First-principles data

Compound & Space group & System & Theory & Remark & Result & expt. \\
\hline
InZr2HfC & P4/mmm & - & r2SCAN & - & bulk modulus B 144 GPa & - \\
Hf2Co3Si5 & Cmc21 & - & r2SCAN & - & density of states at the Fermi energy including spin-orbit interaction 0.27 per eV per atom; cohesive energy with SOC 5.53 eV per atom & - \\
C10H9ClN2O & P-1 & - & r²SCAN+rVV10 & - & atomic volume 9.6 Å³/atom & volume = 10.47 Å³/atom (294 K, diffraction) \\
AgPd2Sc2 & P4/mbm & - & r2SCAN & - & interband part of Im ε(ω) at a photon energy of 0.5 eV 79; interband part of Im ε(ω) at a photon energy of 0.75 eV 44; interband part of Im ε(ω) at a photon energy of 1 eV 31; interband part of Im ε(ω) at a photon energy of 1.25 eV 18; interband part of Im ε(ω) at a photon energy of 1.5 eV 18; interband part of Im ε(ω) at a photon energy of 2 eV 12 & - \\
Hg2(H4TeO6)(H6TeO6)·2H2O & P-1 & (10-1) facet, top layer H, then O (out of HO3), half a plane of H and H, from the bulk band edges & HSE06 & - & surface ionization energy 6.80 eV & - \\
AgCu3Sr2Sb4 & P-4m2 & - & r2SCAN & metallic, and in good metals electrons carry most of the heat & bulk/shear modulus ratio 2.79; longitudinal acoustic velocity 3.74 km s⁻¹; v_t 1.84 km s⁻¹; average acoustic velocity 2.07 km s⁻¹; Debye temperature T_D 216 K; theoretical minimum κ_L 0.51 W/m·K & - \\
Ga2Ca2Se2S3 & P-3m1 & conduction electrons & HSE06 + SOC & - & thermopower S with 1e+18 carriers/cm³ at room temperature -304 μV K⁻¹; thermopower S with 1e+19 carriers/cm³ at room temperature -133 μV K⁻¹; thermopower S with 1e+20 carriers/cm³ at room temperature -27 μV K⁻¹ & - \\
AgPtMg & C2/m & - & r2SCAN & - & calculated E_g (with SOC) 0.00 eV & - \\